When KAg(CN)2 (P-31c) is measured, the volume is 23.02 Å³/atom (diffraction). HSE06 hybrid DFT predicts that KAg(CN)2 (space group P-31c) has a volume of 24.2 Å³/atom. HSE06 with spin-orbit coupling gives SrAgBi (space group P63/mmc) a distance between the Fermi level and the nearest Weyl or Dirac point by HSE06 of 0.10 eV, a separation of the Weyl points nearest the Fermi level by HSE06 of 0.00 Å⁻¹, a least gap on a sphere around the nearest Weyl or Dirac point by HSE06 of 0.196 eV and a log10 of the conduction electrons per cm³ at 300 K by HSE06 of 18.6. r2SCAN meta-GGA gives Hf3Ir3PbBi2 (space group Imm2) an energy of formation of -0.63 eV/atom. r2SCAN meta-GGA gives K2SiS3 (potassium metathiosilicate) (space group C2/m) a density of 2.05 g/cm³ and a cohesive energy of 3.84 eV/atom. r²SCAN+rVV10 predicts that LiInBi2 (space group P4/mmm) has an energy of formation of -0.14 eV/atom. r2SCAN meta-GGA gives SrIr3Sn4 (space group P4/mmm) an energy of formation of -0.38 eV/atom. r2SCAN meta-GGA gives Li2CaGeO4 (lithium calcium germanate) (space group I-42m) a density of 3.66 g/cm³, an energy above competing phases of -15 meV/atom and a cohesive energy of 5.01 eV/atom. MACE-MPA-0 (machine-learned potential) predicts that Mg7Zn (space group P-6m2) has an energy of mixing from Zn and Mg in the P63/mmc structure of -4.084 meV/atom. r²SCAN+U gives Li2VO3 (space group Fddd) a density of 3.67 g/cm³ and an energy above competing phases of 31 meV/atom. DFT-LDA predicts that B3PAsSb (space group P3m1) has a volume of 14.1 Å³/atom. r²SCAN with spin-orbit coupling predicts that CH3NH3SnI3 (space group Pm) has a share of the conduction edge's spins on one axis in r2SCAN of 76 %, a spin splitting at the conduction edge in r2SCAN of 47 meV, a split-off energy of the conduction edge in r2SCAN of 0.446 eV, a share of the valence edge's spins on one axis in r2SCAN of 92 % and a spin splitting at the valence edge in r2SCAN of 10 meV. DFT (PBEsol) predicts that HfTi3N4 (space group P-6m2) has a density of states within about 0.2 eV of the Fermi level of 0.325 states/eV per atom. DFT (PBEsol) predicts that PdCuH (space group P4/mmm) has a logarithmic mean energy of the phonons that couple of 34.3 meV and a product of λ and the phonons' mean square energy of 1061 meV². a fit to the RPA's screening (on r²SCAN's bands) gives K2PbH2S3 (space group P1) an inverse range of the screening of 1.17 Å⁻¹. HSE06@PBE gives rhombohedral potassium metaniobate (space group R3m) (biaxially strained by -1.5% in the (0001) plane) a calculated smallest direct gap of 4.665 eV. r²SCAN+rVV10 predicts that Cs2Tl3I7 (space group P4/mmm) has an energy of formation of -0.92 eV/atom. DFT (PBEsol) gives NbIr3 (space group Pm-3m) a density of states within about 0.2 eV of the Fermi level of 0.393 states/eV per atom, a mean Fermi velocity of 6.119 10⁵ m/s, a shear modulus (Hill average) of 223.1 GPa, a Young's modulus (Hill average) of 551.1 GPa, an elastic constant C11 of 571.1 GPa and an elastic constant C12 of 235.3 GPa. HSE06 hybrid DFT predicts that Cs2TiF6 (space group Fm-3m) has a calculated band gap of 7.35 eV. DFT (PBE) gives YScAl2O6 (space group C2/c) a density of 3.93 g/cm³, an energy above competing phases of 17 meV/atom and a cohesive energy of 6.68 eV/atom. r2SCAN meta-GGA gives Ba4CoTi3O11 (space group Cmm2) a density of 5.99 g/cm³, an energy above competing phases of 31 meV/atom and a cohesive energy of 6.16 eV/atom. r2SCAN meta-GGA gives Li3Ni5Ge2 (space group R-3m) a density of 6.91 g/cm³, an energy above competing phases of 44 meV/atom, a cohesive energy of 3.82 eV/atom and a states at Fermi level of 0.32 per eV per atom. r2SCAN meta-GGA gives PbZrMo2S6 (space group P63/mcm) a volume of 21.4 Å³/atom. r²SCAN+rVV10 predicts that the (11-20) surface of PbZn4Sn3O12 (space group R3) has a surface semilocal ionisation energy of 7.72 eV and a surface semilocal electron affinity of 6.39 eV. r²SCAN+rVV10 predicts that CsSbO2 (space group C2/c) has a density of 5.16 g/cm³, an energy above competing phases of -39 meV/atom and a cohesive energy of 4.00 eV/atom. r2SCAN meta-GGA gives Zn2SnON2 (space group Cmc2_1) a calculated band gap of 0.66 eV. DFT (PBEsol) predicts that Sc6InSnC2 (space group Fm-3m) has a bulk modulus of 108 GPa. r2SCAN meta-GGA gives inverse spinel Mg2SnO4 (space group Imma) a holes' distance to the next band at their edge of 0.04 eV, an electrons' least distance to the next band, among the states near their edge of 2.38 eV and a holes' least distance to the next band, among the states near their edge of 0.00 eV. r²SCAN+U predicts that ZrVF6 (space group P4/mmm) has a density of 3.11 g/cm³. r2SCAN meta-GGA gives CsCd2 (space group Cmce) (no spin) an energy of formation of -0.08 eV/atom. r2SCAN meta-GGA predicts that InGa2PBi2 (space group I-4m2) has a density of 6.576 g/cm³, a mean distance to the nearest neighbour of 2.628 Å, a lattice constant a of 4.341 Å, a lattice constant c of 18.85 Å and a mean distance from the Bi site to its 4 nearest neighbours of 2.780 Å. r²SCAN+rVV10 predicts that Na2(NO3)(OH) (space group P1) has an energy of formation of -1.18 eV/atom. DFT (PBE) predicts that a two-dimensional crystal of Cr2Si2TeS5 (remark: not the ground state; doubtful) has an electron affinity of 4.43 eV.